Simulation summary

1. La5GeS4 in I4/m: r2SCAN+rVV10 ε2 at 0.5 eV excluding the intraband (Drude) term 19, ε2 at 0.75 eV excluding the intraband (Drude) term 6.0, ε2 at 1 eV excluding the intraband (Drude) term 2.8, ε2 at 1.25 eV excluding the intraband (Drude) term 2.3, ε2 at 1.5 eV excluding the intraband (Drude) term 4.0, ε2 at 2 eV excluding the intraband (Drude) term 5.4
2. PbCu2O2 in I41/amd: MACE-MPA-0 (machine-learned potential) volume per atom 15 A^3/atom; vs measured: PbCu2O2 (C2/c): volume 15.08 Å³/atom (diffraction)
3. Ca2RuF8 in C2/m: r²SCAN TN 2.6 K, TMF 5.5 K, ΘCW -7.4 K, magnon bandwidth W 1.7 meV, maximum magnon velocity 0.99 km/s, min. magnon speed 0.31 km/s
4. TlCu2TeCl8 in P-1: HSE computed bandgap 0.7 eV
5. AgAlS2 in R3m: r²SCAN E_form -0.8 eV atom⁻¹
6. Hf4ZrS6Se4 in P3m1: PET-MAD-S 1.6+D3(BJ) (machine-learned potential) lowest optical-branch frequency at the BZ center (negative for an imaginary mode) 11.88 cm-1
7. (010)-oriented Ta2C surface in Pnnm, outermost layer Ta, subsurface C: r²SCAN isotropic part of the surface stress tensor (positive for tension) 1.7 N/m
8. Ho2RhSi3 in P63/mmc: r²SCAN plasma energy ħω_p 2.9 eV, square root of the mean-square Fermi velocity 0.50 ×10⁶ m/s, DOS at EF summed over both spin channels 0.23 per eV per atom, λep 0.25, transport electron-phonon coupling constant 0.25, energy below which phonons contribute 50% of the transport coupling constant λtr 19 meV
9. NbCuZnIn in Pmmm: r²SCAN elastic tensor component C11 185 GPa, elastic tensor component C12 103 GPa, elastic tensor component C13 94.6 GPa, elastic tensor component C22 212 GPa, elastic tensor component C23 102 GPa, elastic tensor component C33 214 GPa
10. TaMnB2 in Pnma: r2SCAN + SOC orbital moment of Ta for a-axis magnetisation -0.003 Bohr magnetons, m_orb(Mn) for M ∥ c 0.041 Bohr magnetons
11. Li4BaB2N4 in P-1: r²SCAN hole effective mass along b 0.83 m₀, a-axis hole effective mass 1.5 m₀, effective hole mass along a direction tilted 2° from the normal to the a–b plane 37 m₀
12. Zr2SnC MAX phase in P63/mmc: r²SCAN average Bader volume per Zr atom 14.2 Å3, average Bader volume per Sn atom 28.9 Å3, average Bader volume per C atom 15.0 Å3
13. GaNbF6 in Fm-3m: N12 lowest optical-branch frequency at the BZ center (negative for an imaginary mode) 17.96 cm-1
14. CaMgTiO4 in Pnma: r²SCAN energy gain on self-trapping of an excess electron 1.05 eV, self-trapped electron level depth 2.30 eV, depth of the self-trapped electron level on Ti 2.30 eV
15. Zr2PtBe2 in P4/mbm: r²SCAN Vzz(Zr) -8.34 ×10²¹ V/m², asymmetry parameter of the electric field gradient at Zr 0.45, magnitude of CQ(Zr) 35.5 MHz, frequency of the uppermost Zr NQR line 10.3 MHz, Vzz(Be) 0.09 ×10²¹ V/m², asymmetry parameter of the electric field gradient at Be 0.61
16. tetragonal Ag2BaGeS4(100) with an orthorhombic Ag2BaSnSe4(010) overlayer: r2SCAN+rVV10 work of separation 0.82 J m-2, minimum atom–atom distance between film and substrate 2.84 Å, interface dipole (ID) 0.25 eV
17. α′-AlH3: r²SCAN √⟨u²⟩ per Cartesian component for Al at 0 K 0.052 Å, √⟨u²⟩ per Cartesian component for H at 0 K 0.138 Å
18. InGaAl3Sb5 in Imm2: PET-OMAD-S (machine-learned potential) Debye characteristic temperature from elastic data 248.1 K
19. a-Sn0.71Ga0.29O1.855: r2SCAN+rVV10 (remark: a learned potential made the glass) harmonic vibrational heat capacity per unit mass at 100 K 0.163 J g⁻¹ K⁻¹, harmonic vibrational heat capacity per unit mass at 150 K 0.246 J g⁻¹ K⁻¹, harmonic vibrational heat capacity per unit mass at 200 K 0.311 J g⁻¹ K⁻¹, harmonic vibrational heat capacity per unit mass at 250 K 0.361 J g⁻¹ K⁻¹, harmonic vibrational heat capacity per unit mass at 300 K 0.397 J g⁻¹ K⁻¹, harmonic vibrational heat capacity per unit mass at 400 K 0.444 J g⁻¹ K⁻¹
20. Ba2Am(BO3)2 in C2/m: r²SCAN magnetic moment at the Am site 6.12 Bohr magnetons
21. YScTi2Ge2 in P4mm: r²SCAN E_form -0.8 eV atom⁻¹
22. Fe4CoPd2Ni in P4/mmm, neutral Ni monovacancy, 32-atom cell: HSE total spin magnetic moment of the cell 62.68 Bohr magnetons, maximum atom-resolved spin moment 3.397 Bohr magnetons
23. Tl2AuAsS4 in P21/m: r2SCAN+rVV10 energy above hull (E_hull) 3 meV atom⁻¹, atomisation energy per atom 3.28 eV atom⁻¹, density 6.64 g/cm³, formation energy with SOC -0.247 eV atom⁻¹
24. (001)-oriented Gd2Ti4O11 surface in C2/c, outermost layer 2 O, subsurface GdTiO: r²SCAN E − E_VBM of occupied surface states 0.32 eV, isotropic part of the surface stress tensor (positive for tension) 2.0 N/m